We ran r2SCAN meta-GGA on Pt2Ca6O (P21/c, monoclinic) and found that its energy above the convex hull is 62 meV per atom, its cohesion energy is 4.19 eV/atom, its total DOS at the Fermi energy is 0.32 per eV per atom, its bare electronic specific heat coefficient γ is 6.84 mJ/(mol K²), its mass density is 4.71 g/cm³ and its E_form (SOC) is -1.206 eV/atom. When NiMgO2 (R-3m, rhombohedral) is calculated with r²SCAN+U, quasi-harmonic to first order, at constant pressure, with the electrons' part, if any, the CP (r²SCAN+U, T = 300 K) is 78.4 J/(mol K). Experiment gives TiAl3 (I4/mmm) a linear thermal expansion coefficient of 14 10⁻⁶/K. Experiment gives TiAl3 (I4/mmm) a linear thermal expansion coefficient of 10.65 10⁻⁶/K (293 to 1143 K) and a heat capacity of 90.48 J/(mol K) (powder, 298.15 K, adiabatic calorimetry). We ran DFT (PBEsol) on titanium trialuminide (TiAl3) (P63/mmc, hexagonal) and found that its lowest optical phonon frequency at Γ (imaginary shown as negative) is 144.7 cm-1, its mean linear thermal expansivity at 300 K is 11.86 ×10⁻⁶ K⁻¹, its linear thermal expansivity normal to the c-axis at 300 K is 12.47 ×10⁻⁶ K⁻¹, its c-axis coefficient of thermal expansion (CTE) at 300 K is 10.65 ×10⁻⁶ K⁻¹, its mode-averaged Grüneisen parameter at T = 300 K is 1.612 and its Cp at 300 K is 91.40 J/(mol K). When RuAl2 (Fddd) is measured, the heat capacity is 62.01 J/(mol K) (orthorhombic TiSi2 type, ceramic, 300 K, laser flash). When RuAl2 (Fddd) is calculated with PET-OMAD-S (machine-learned potential), the lowest optical phonon frequency at Γ (imaginary shown as negative) is 124.2 cm-1, the mean linear thermal expansivity at 300 K is 8.511 ×10⁻⁶ K⁻¹, the mode-averaged Grüneisen parameter at T = 300 K is 1.609, the Cp at 300 K is 65.49 J/(mol K) and the S(298.15 K) is 66.99 J/(mol K). When La2TeS2 (Immm, orthorhombic) is calculated with r²SCAN+rVV10, the vibrational contribution to the entropy at 50 K is 34.5 J/(mol K), the vibrational contribution to the entropy at 100 K is 80.5 J/(mol K), the vibrational contribution to the entropy at 200 K is 150.5 J/(mol K), the vibrational contribution to the entropy at 298 K is 196.5 J/(mol K), the vibrational contribution to the entropy at 600 K is 281.5 J/(mol K) and the vibrational contribution to the entropy at 1000 K is 344.5 J/(mol K). When BaCaZn2Ge2 (P-3m1) is calculated with r2SCAN meta-GGA, the energy above the convex hull is 0.0 meV per atom, the cohesion energy is 3.08 eV/atom, the total DOS at the Fermi energy is 0.16 per eV per atom, the bare electronic specific heat coefficient γ is 2.22 mJ/(mol K²) and the mass density is 5.15 g/cm³. When Al8Co2Sm (Pbam, orthorhombic) is calculated with r2SCAN meta-GGA, the energy above the convex hull is 0.0 meV per atom, the total DOS at the Fermi energy is 0.36 per eV per atom, the bare electronic specific heat coefficient γ is 9.3 mJ/(mol K²) and the mass density is 4.60 g/cm³. We ran PBEsol+DMFT on Ba2NiSbO6 (Fm-3m) and found that its Sommerfeld coefficient is 11.44 mJ/(mol K²). We ran r2SCAN meta-GGA on Ga4ZnNi (P4/mcc, tetragonal) and found that its energy above the convex hull is 87 meV per atom, its cohesion energy is 3.01 eV/atom, its total DOS at the Fermi energy is 0.35 per eV per atom, its bare electronic specific heat coefficient γ is 4.98 mJ/(mol K²) and its mass density is 7.28 g/cm³. We ran r²SCAN+rVV10 on Cd4MgSe5 (I-4, tetragonal) and found that its CV at 50 K is 103 J/(mol K), its CV at 100 K is 177 J/(mol K), its CV at 200 K is 226 J/(mol K), its CV at 298 K is 238 J/(mol K), its CV at 600 K is 246 J/(mol K) and its CV at 1000 K is 248 J/(mol K). When MgAg3Zn2 (P4/mmm) is calculated with r2SCAN meta-GGA, the energy above the convex hull is 13 meV per atom, the cohesion energy is 2.31 eV/atom, the total DOS at the Fermi energy is 0.25 per eV per atom, the bare electronic specific heat coefficient γ is 3.54 mJ/(mol K²) and the mass density is 8.12 g/cm³. We ran r2SCAN meta-GGA on Sn3Rh4Sb (Pm, monoclinic) and found that its energy above the convex hull is 1 meV per atom, its cohesion energy is 4.78 eV/atom, its total DOS at the Fermi energy is 0.46 per eV per atom, its bare electronic specific heat coefficient γ is 8.64 mJ/(mol K²), its mass density is 9.91 g/cm³ and its E_form (SOC) is -0.515 eV/atom. We ran PBEsol+DMFT on Al5NiPt2Cu2 (Amm2, orthorhombic) and found that its Sommerfeld coefficient is 6.42 mJ/(mol K²). When Ce11O20 (P-1, triclinic) is calculated with r²SCAN+U, the total DOS at the Fermi energy is 0.88 per eV per atom, the bare electronic specific heat coefficient γ is 64.2 mJ/(mol K²) and the mass density is 6.73 g/cm³. We ran PBEsol+DMFT on RhW3 (Pm-3m, cubic) and found that its Sommerfeld coefficient is 9.652 mJ/(mol K²). Experiment gives Co (P63/mmc) a Sommerfeld coefficient of 4.73 mJ/(mol K²) (low-temperature specific heat). We ran PBEsol+DMFT on cobalt metal (Co) (R-3m, rhombohedral) and found that its Sommerfeld coefficient is 24.70 mJ/(mol K²). When Pd3Pt3Ag2 (C2/m) is calculated with r2SCAN meta-GGA, the energy above the convex hull is 45 meV per atom, the cohesion energy is 4.40 eV/atom, the total DOS at the Fermi energy is 1.19 per eV per atom, the bare electronic specific heat coefficient γ is 22.48 mJ/(mol K²), the mass density is 14.94 g/cm³ and the E_form (SOC) is -0.018 eV/atom. We ran PBEsol+DMFT on AlMnCr (I4mm, tetragonal) and found that its Sommerfeld coefficient is 4.653 mJ/(mol K²). We ran PBEsol+DMFT on Ir4CrV3Ta8 (Pm-3m, cubic) and found that its Sommerfeld coefficient is 27.02 mJ/(mol K²). We ran r²SCAN, quasi-harmonic to first order, at constant pressure, with the electrons' part, if any on NiCoTaTi (F-43m, cubic) and found that its heat capacity at constant pressure at 300 K (r2SCAN) is 97.2 J/(mol K). We ran r2SCAN meta-GGA on Mg3Rh (P63cm) and found that its energy above the convex hull is 4 meV per atom, its cohesion energy is 2.98 eV/atom, its total DOS at the Fermi energy is 0.41 per eV per atom, its bare electronic specific heat coefficient γ is 3.88 mJ/(mol K²) and its mass density is 3.96 g/cm³. When UPaRb2Se4 (P2/m, monoclinic) is calculated with r²SCAN+rVV10, the energy above the convex hull is 15 meV per atom, the cohesion energy is 4.75 eV/atom, the total DOS at the Fermi energy is 0.35 per eV per atom, the bare electronic specific heat coefficient γ is 6.56 mJ/(mol K²), the mass density is 6.42 g/cm³ and the E_form (SOC) is -1.565 eV/atom. We ran r2SCAN meta-GGA on CuZrSiP (P4/nmm, tetragonal) and found that its CV at 50 K is 14.0 J/(mol K), its CV at 100 K is 45.6 J/(mol K), its CV at 200 K is 78.4 J/(mol K), its CV at 298 K is 89.2 J/(mol K), its CV at 600 K is 96.8 J/(mol K) and its CV at 1000 K is 98.8 J/(mol K). In experiments on BeS (F-43m), the standard entropy is 34 J/(mol K) (298 K). When zinc blende beryllium monosulfide (BeS) is calculated with r2SCAN meta-GGA, the vibrational contribution to the entropy at 50 K is 0.6 J/(mol K), the vibrational contribution to the entropy at 100 K is 4.6 J/(mol K), the vibrational contribution to the entropy at 200 K is 17.0 J/(mol K), the vibrational contribution to the entropy at 298 K is 29.6 J/(mol K), the vibrational contribution to the entropy at 600 K is 58.6 J/(mol K) and the vibrational contribution to the entropy at 1000 K is 82.8 J/(mol K).